Calculations on MgTiAs2O6 (space group No. 156) with DFT (r2SCAN) yield an atomic volume of 13.6 A^3/atom.

With HISS, we obtain for Ag3VTe4 (space group P-43m) (+2% biaxial strain in the (110) plane, other dimensions held) a calculated minimum vertical band gap of 1.599 eV, an E(ε) − E(0) of 3.340 meV per atom and an average of the two in-plane principal stresses (tension taken as positive) of 0.745 GPa.

Calculations on C2F3N (space group No. 14) (at 1.5 GPa) with r2SCAN+D4 yield a calculated minimum vertical band gap of 7.358 eV.

With MS-PBEl, we obtain for a sheet of Na2ZrCl6 (space group R-3) (3 layers) (remark: doubtful) an average electron effective mass of 2.86 m0.

In experiments on NaSc(SeO3)2 (Pnma), the optical gap is 5.5 eV (298 K, UV-vis diffuse reflectance). Calculations on NaSc(SeO3)2 (space group No. 62) (at the r2SCAN geometry) with CAM-B3LYP yield a calculated min. direct gap of 8.59 eV.

With DFT (r2SCAN), we obtain for rubidium monouranate (space group No. 139) a calculated min. direct gap of 2.20 eV.

With HSE06+SOC, we obtain for electrons in GeAsS (space group Pnna) a peak relaxation-time-normalized power factor at 300 K of 15 ×10¹⁰ W/(m K² s), a peak relaxation-time-normalized power factor at 600 K of 36 ×10¹⁰ W/(m K² s) and a peak relaxation-time-normalized power factor at 900 K of 47 ×10¹⁰ W/(m K² s).

When unstrained Fe3Si (Fm-3m) is measured, the ordered moment is 2.2 μB (for Fe). Calculations on D03 triiron silicide (-1.2% [001] uniaxial strain) with DFT (r2SCAN) yield a D(E) averaged from about 0.2 eV below to about 0.2 eV above EF of 0.653 states/eV per atom, an average Fermi velocity of 4.435 10⁵ m/s, a spin polarization near EF of -45.41 % and a largest atomic spin magnetic moment of 2.709 μ_B.

With DFT (r2SCAN), we obtain for Zr5C3As2 (0001) (space group No. 166) (terminated by half a layer of As, with Zr and C beneath) a mean specific surface energy of 1.95 J/m2 and an average of the principal surface stresses (mean of both faces, tension positive) of 4.0 N/m.

Calculations on Co4Pt (110) (space group No. 87) (film thickness 4.0 Å) with MEAM (force field) yield a γ_surf of 2.75 J/m2.

With r2SCAN+rVV10, we obtain for Ga3AlSb4 (210) (space group No. 215) a γ_surf of 0.86 J/m2.

In the lab, GeS2 (phase not stated) shows a cohesive energy of 3.63 eV per atom (heats of formation). With r2SCAN+rVV10, we obtain for layered monoclinic germanium disulphide a crystal cohesive energy of 3.80 eV/atom.

With DFT (r2SCAN), we obtain for MgAs2 (space group No. 98) (temperature: 300) a κL along c at 300 K (r2SCAN-BTE) of 9.39 W m-1 K-1.

Calculations on a substitutional Mg impurity at the Mn site in dimanganese boride (space group No. 140) (1 in every 16 substituted) with PBEsol+DMFT yield a maximum long-time d-shell magnetic moment in the paramagnetic phase of 1.084 μ_B and a max. d-shell μ_inst of 2.229 μ_B.

Calculations on Hf2ZrCo9 (space group R-3m) with PET-OMat-S (machine-learned potential) yield a C44 of 70.41 GPa, a Poisson's ratio (Voigt–Reuss–Hill average) of 0.301, a polycrystalline longitudinal sound velocity of 5.042 km/s, a transverse sound velocity vt of the polycrystalline aggregate of 2.691 km/s and a θD from the mean sound velocity of 380.7 K.

With DFT (r2SCAN), we obtain for CaScAu4 (space group No. 123) an electron occupation of the 3d subshell per scandium atom of 1.9, a band center ε_3d − EF of occupied Sc states of -2.64 eV, an electron occupation of the 5d subshell per gold atom of 9.7 and a band center ε_5d − EF of occupied Au states of -4.55 eV.